Computed values

Experimentally, CaAu2O4 (I41/a) has a volume of 12.86 Å³/atom (diffraction). We ran r²SCAN+U on CaAu2O4 (space group #88) and found that its cell volume per atom is 13.0 Å3/atom. We ran r²SCAN on BaSrYNbO6 (space group #82) and found that its cell volume per atom is 14.6 Å3/atom. When Ru3PtAl4 (space group #166) is calculated with PET-OMat-S (machine-learned potential), the cell volume per atom is 13.7 Å3/atom. We ran r²SCAN+U+rVV10 on MnUCl6 (space group #163) and found that its cell volume per atom is 27.6 Å3/atom.